First-principles data

Cu2As2O7 in C2/m was studied in hybrid DFT (HSE06), where its sizes of the largest moments within atomic spheres (Cu) equals 0.78 μB.
BiNbO<sub>4</sub>(010) covered by MgMoN<sub>2</sub>(0001) was studied in r2SCAN+rVV10, where its work of separation equals 2.85 J/m², its shortest distance across equals 1.97 Å and its interface dipole equals 0.871 eV.
BaGa2Si2O8 in C2/c was studied in HSE06+D3, where its volume equals 14.5 Å³/atom. When it is measured, the volume is 14.71 Å³/atom (diffraction).
WMg<sub>3</sub>O<sub>6</sub> in P2<sub>1</sub>/c was studied in DFT (r2SCAN), where its energy above hull equals 62 meV/atom, its cohesive energy equals 5.73 eV/atom, its density equals 5.74 g/cm³ and its formation energy with spin-orbit coupling equals -2.715 eV/atom.
Within DFT (r2SCAN), Ti4Mo2Al3 in C2/m is found to have a reflectance (450 nm) of 51 %, a reflectance (550 nm) of 54 %, a reflectance (633 nm) of 57 % and a reflectance (650 nm) of 58 %.
Within r2SCAN+rVV10 and r2SCAN, BaLaAgSe3 in Cmcm is found to have an electron Frohlich coupling of 2.00, an electron polaron binding of 43 meV, an electron polaron mass of 1.1 m_e, a hole Frohlich coupling of 1.86, a hole polaron binding of 40 meV and a hole polaron mass of 0.94 m_e.
Within OFR2, Mo3Pt4Co in Cmm2 is found to have an energy of formation of -0.15 eV/atom.
Bi<sub>3</sub>Ca<sub>2</sub> in Pnna was studied in r2SCAN+rVV10, where its volume equals 31.9 Å³/atom.